crystal & space group & lab value & method & result \\
\hline
NH4(Cl2)Cl & P4/nmm & - & hybrid DFT (HSE06) & calculated band gap 3.64 eV \\
Ca3Zn3Te2O12 & Ia-3d & - & r2SCAN, of the electrons alone, at long wavelengths & refractive index 1.905; birefringence 0.000 \\
zinc-blende InP & - & volume = 25.41 Å³/atom (diffraction) & DFT (LDA) & volume 24.8 Å³/atom \\
intermetallic TaW2 & I4/mmm, No. 139 & - & DFT (LDA) & elastic Debye temperature 351.1 K \\